First-principles data

formula & space group & case & functional & remark & result & experiment \\
\hline
V2OsSi & Ama2 & - & r²SCAN & - & enthalpy of formation -0.56 eV/atom & - \\
tetragonal PbF$_{4}$ & I4$_{1}$22 & - & GGA-PBE & - & ρ 2.95 g/cm^3; ΔE vs. competing phases 26 meV atom⁻¹; cohesive energy 3.32 eV/atom & PbF4 (I4/mmm): density = 6.7 g/cm³ (293 K), cohesive energy = 3.02 eV per atom (heats of formation) \\
cubic BaF$_{2}$ & - & - & GGA-PBEsol & - & m$_{e}$* 0.48 m0 & - \\
BiCuSe2 & R-3m & - & r²SCAN & - & ρ 7.97 g/cm^3; ΔE vs. competing phases 119 meV atom⁻¹; cohesive energy 3.02 eV/atom & - \\
thortveitite-type Ca$_{2}$As$_{2}$O$_{7}$ & - & - & HSE06 & - & calculated band gap E$_{g}$ 5.74 eV & - \\
trigonal ordered Zn$_{0.5}$Hg$_{0.5}$S$_{0.5}$Se$_{0.5}$ & P3m1 & - & GLLB-SC & - & hole conductivity effective mass (directional harmonic mean) 0.210 m0 & - \\
TiNiGe half-Heusler & - & pressurized to 3 GPa & GGA-PBEsol & - & lowest zone-center optical phonon frequency (negative if imaginary) 253.8 cm^-1; mean κ$_{lat}$ (T = 300 K) 26.59 W m⁻¹ K⁻¹; isotopically pure lattice thermal conductivity κ$_{pure}$ at 300 K, averaged over x, y and z 29.72 W m⁻¹ K⁻¹ & - \\
orthorhombic LaEuCo$_{2}$O$_{6}$ & Pmn2$_{1}$ & - & r²SCAN & - & bulk elastic modulus 188 GPa & - \\
orthorhombic FeAs$_{2}$ & Pnnm & +1.5% axial strain in the [100] direction & GGA-PBEsol & - & lowest zone-center optical phonon frequency (negative if imaginary) 125.2 cm^-1; mean κ$_{lat}$ (T = 300 K) 34.60 W m⁻¹ K⁻¹; isotopically pure lattice thermal conductivity κ$_{pure}$ at 300 K, averaged over x, y and z 34.80 W m⁻¹ K⁻¹ & - \\
BaSbO3 & R-3 & gap: HSE06, wavelength: 589, thickness: 500 & r²SCAN+rVV10 with independent particles and HSE06's gap, at 589 nm & - & refractive index at 589 nm (for photon energies below the direct gap) 2.65; refractive-index anisotropy Δn at 589 nm (when below the direct energy gap) 0.023 & - \\
KAlTe2 & I-42d & - & HSE06 & - & net spin moment 0.00 μB per atom & - \\
trigonal LiSmS$_{2}$ & P$\bar{3}$m1 & - & vdW-DF-cx & - & ρ 4.32 g/cm^3; ΔE vs. competing phases 79 meV atom⁻¹ & - \\
antiperovskite Lu$_{3}$InN & Pm$\bar{3}$m & - & optB88-vdW & - & average DOS within approximately ±0.2 eV of the Fermi level 0.386 states/eV per atom & - \\
Na3MoCl6 & P-31c & - & r²SCAN+rVV10 & - & atomic volume 24.2 Å³ per atom & volume = 25.05 Å³/atom (293 K, diffraction) \\
epsilon-TiO & - & - & r²SCAN & - & bulk elastic modulus 234 GPa & - \\
orthorhombic K$_{2}$CuP & Cmcm & - & WC & - & calculated band gap E$_{g}$ 1.10 eV & - \\
CsMnAlF6 & Imma & - & r²SCAN+U & - & calculated band gap E$_{g}$ 4.55 eV & - \\
monoclinic CoPO$_{4}$·H$_{2}$O & C2/c & - & r²SCAN+U & - & ρ 3.33 g/cm^3 & - \\
tetragonal HgAl$_{2}$S$_{4}$ & I$\bar{4}$ & - & PET-MAD-S 1.6 (machine-learned potential) & - & bulk elastic modulus 43 GPa & - \\
SrZr4(PO4)6 & R-3 & - & diffusion Monte Carlo on cohesion (with LDA's fixed nodes) & - & DMC atomization energy per atom 6.15 eV/atom & - \\
In3Cu5O4 & Cm & at 3 GPa & SCAN & - & calculated band gap E$_{g}$ 0.00 eV & - \\
orthorhombic K$_{2}$ZrSiO$_{5}$ & Pnma & - & G0W0@r²SCAN & - & calculated direct–fundamental quasiparticle gap difference (G₀W₀, electron–hole interaction neglected) 0.00 eV & - \\
cubic ordered Mo$_{3}$Ga$_{0.5}$Al$_{0.5}$ & Pm$\bar{3}$ & - & AM05 & - & average DOS within approximately ±0.2 eV of the Fermi level 0.438 states/eV per atom & - \\
C54 TiSi$_{2}$ & Fddd & +2% (001) biaxial strain, out-of-plane dimension fixed & PW91 & - & average DOS within approximately ±0.2 eV of the Fermi level 0.366 states/eV per atom & - \\
rhombohedral AgZnScSe$_{3}$ & R3m & - & r²SCAN & - & net spin moment 0.00 μB per atom & - \\
trigonal Fe$_{2}$TiO$_{6}$ & P3 & - & r²SCAN & - & ρ 4.83 g/cm^3; ΔE vs. competing phases 84 meV atom⁻¹; cohesive energy 5.42 eV/atom & - \\
ZnSiN2 & R-3m & -1% biaxial strain in the (11-20) plane & PET-OMat-S (machine-learned potential) & - & energy relative to the unstrained structure 2.654 meV atom⁻¹; average in-plane stress (tensile positive) -5.112 GPa & - \\
tetragonal Li$_{3}$VS$_{4}$ & I$\bar{4}$2m & - & r²SCAN+rVV10 & - & net spin moment 0.00 μB per atom & - \\
rhombohedral MoS$_{2}$ & - & 2D sheet, 1 layer thick & PBE+D3(BJ) & - & energy of cleavage 0.53 J/m^2 & - \\
monoclinic B$_{2}$PN & Cm & - & GGA-PBEsol & doubtful & m$_{e}$* 0.42 m0 & - \\
hexagonal Nb$_{3}$PS$_{3}$ & P6$_{3}$/m & - & r²SCAN & - & modulus of rigidity 53 GPa; Young's modulus E 135 GPa & - \\
zinc-blende AlP & F-43m & at 1.5 GPa & LDA & - & m$_{e}$* 0.31 m0 & - \\